Computed values

- In3AlGaN2Sb3 (Cm): GGA-PBE ρ 5.801 g cm⁻³, average nearest-neighbour interatomic distance 2.282 Å, lattice parameter a 21.18 Å, b 4.014 Å, c-axis lattice parameter 5.840 Å, β angle of the conventional unit cell 105.8 degrees
- RbErO2 (R-3m): HSE (remark: 4f levels left out) calculated bandgap 5.12 eV
- LiCaN (P4/nmm): r²SCAN (remark: without LO-TO splitting) highest-frequency Γ mode without LO–TO splitting 546 cm^-1
- Hf2MnIr (P4/mmm): r²SCAN ρ 15.31 g cm⁻³, energy of cohesion 6.36 eV per atom, total density of states (TDOS) at EF 0.22 per eV per atom
- TiRu2Al (Fm-3m), at the lattice parameters of TiNi2Al: GGA-PBEsol resistivity ρ at 300 K 15.8 μΩ-cm
- GaAlSb2 (P-4m2): PET-OMat-S (machine-learned potential) (remark: without LO-TO splitting) highest-frequency Γ mode without LO–TO splitting 318 cm^-1
- CsBr (Pm-3m), on the lattice of CsCl: DFT-LDA modulus of rigidity (Hill average) 19.14 GPa, E_VRH 49.37 GPa, single-crystal elastic constant C11 55.69 GPa, single-crystal elastic constant C12 30.93 GPa, single-crystal elastic constant C44 25.63 GPa; vs expt.: CsBr (Pm-3m): C11 34.4 GPa (at 4.2 K, on a single crystal), C12 10.3 GPa (at 4.2 K, on a single crystal); unstrained CsBr (cubic, Pm-3m): shear modulus 8.8 GPa (293 K, polycrystal average from single-crystal data), Young's modulus 23 GPa (293 K, polycrystalline average calculated from single-crystal elastic data)
- LuYO3 (P3m1): GGA-PBEsol εs 19.7
- bismuth monotelluride (P-3m1): r²SCAN+rVV10 ΔEf -0.23 eV per atom; vs expt.: formation enthalpy -34 kJ/mol (298 K, EMF of concentration cells)
- Si2CGe (R3m), B substituting for C (site 2 of 2), 1 in 8: GGA-PBEsol lattice parameter a 3.407 Å, c-axis lattice parameter 36.07 Å, average nearest-neighbor distance at the 4-coordinate dopant site 2.026 Å, volumetric strain based on volume per atom 0.913 %
- wolframite-type scandium orthotantalate: r²SCAN ρ 6.89 g cm⁻³, energy relative to the most stable decomposition products -72 meV atom⁻¹, energy of cohesion 7.35 eV per atom
- Ti2SnO5 (Pmmn): r²SCAN electron band mass 1.42 mₑ
- CoCr2Se4 (C2/m): r²SCAN ρ 5.98 g cm⁻³, energy relative to the most stable decomposition products 5 meV atom⁻¹, energy of cohesion 3.79 eV per atom
- 3R-copper aluminum dioxide, under an applied pressure of 4 GPa: GGA-PBEsol cell volume per atom 9.7 Å3/atom; vs expt.: CuAlO2 (R-3m) at ambient pressure: volume 10.04 Å³/atom (diffraction)
- Sn2S3Se (Cm), sheet, 2-layer stack: r²SCAN+D3(BJ) cleaving energy 0.29 J m-2
- U(BO3)2 (P-3m1): HSE calculated bandgap 2.93 eV
- K3(B12H12)I (R-3m): G0W0 from r²SCAN (with r²SCAN's spin-orbit coupling added) calculated min. direct gap (G0W0, incl. SOC) 7.27 eV, calculated G₀W₀+SOC gap difference Eg(direct) − Eg(fundamental) 0.04 eV
- SrEuAs (I4/mmm): r²SCAN cell volume per atom 30.5 Å3/atom
- KMnO2 (C2/m), double counting: following, kelvin: 600: PBEsol+DMFT at 600 K, paramagnetic calculated paramagnetic-phase band gap from dynamical mean-field theory 2.5 eV, largest PM-state long-lived site magnetic moment along one axis calculated with DMFT 3.9 μ_B, largest single-axis instantaneous local moment from dynamical mean-field theory 4.00 μ_B
- TaWMo2 (Fm-3m): GGA-PBEsol (remark: doubtful) electron-phonon coupling constant λ 0.262
- AlB2-type VB2 (P6/mmm), at 5 GPa: r²SCAN phonon-limited basal-plane resistivity at 300 K 8.562 μΩ-cm, ρc (phonon-limited, 300 K) 6.029 μΩ-cm, electron-phonon coupling constant λ 0.310, conduction-electron mean free path at 300 K 10.11 nm; vs expt.: VB2 (P6/mmm) at ambient pressure: resistivity 16 μΩ cm, resistivity 13 μΩ cm
- cubic lutetium dihydride, +2.25% biaxial strain parallel to (001), zero out-of-plane strain: r²SCAN basal-plane resistivity scaling figure of merit (ρ0λ) 14.23 10⁻¹⁶ Ω m², ρ0 × λ (∥ c) 14.62 10⁻¹⁶ Ω m², total energy per atom referenced to zero strain 7.154 meV atom⁻¹, average of the two in-plane principal stresses (tension taken as positive) 4.653 GPa
- CuMgPdSn (F-43m): DFT-LDA (remark: without LO-TO splitting) highest-frequency Γ mode without LO–TO splitting 249 cm^-1
- TiNb3 (Cmcm): linear response in PBEsol electron-phonon coupling strength 1.21